Simulation summary

Formula & Symmetry & System & Functional & Volume per atom [Å3/atom] & lab value \\
\hline
cesium thorium selenide (CsThSe2) & P6_3/mmc & - & r2SCAN+rVV10 & 33.1 & - \\
La2AgAu intermetallic & P2_1/m & - & r²SCAN & 28.2 & - \\
gallium aluminum arsenide (GaAl3As4) & P-43m & - & r²SCAN & 22.9 & - \\
yttrium scandium indium nitride (YScIn2N4) & I4/mmm & 16 GPa & r²SCAN & 12.0 & - \\
sodium beryllium antimonide (NaBeSb) & P4/nmm & - & SevenNet-0 (machine-learned potential) & 22.1 & NaBeSb (P63/mmc): volume 23.10 Å³/atom (diffraction) \\
lithium manganese oxide (LiMn2O4) & Imma & - & r2SCAN+U & 10.1 & LiMn2O4 (Fd-3m): volume 10.01 Å³/atom (295 K, diffraction) \\
VRhPd2 intermetallic & Pmmn & - & r²SCAN & 14.1 & - \\
Cu2GaBS4 & I-4 & - & PBEsol & 15.9 & - \\
Rb2Zn2Te2S & C2/m & - & r2SCAN+rVV10 & 30.8 & - \\
thallium actinium hafnium sulfide (Tl2Ac2HfS6) & C2/m & - & r2SCAN+rVV10 & 30.1 & - \\
VPd3 & P63/mmc & - & r²SCAN & 14.5 & VPd3 (I4/mmm): volume 14.34 Å³/atom (diffraction) \\
Zr2PdAl3 intermetallic & R-3m & - & PBEsol & 17.0 & - \\
CuTiTeO5 & P-1 & - & r2SCAN+rVV10 & 12.0 & - \\
Pb2MnSnCl8 & P2/m & - & r2SCAN+U+rVV10 & 28.6 & - \\
cubic BaTiO3 & - & - & B3LYP & 13.0 & volume 12.87 Å³/atom (diffraction) \\
NiRhCu6 & P4/mmm & - & r²SCAN & 11.6 & - \\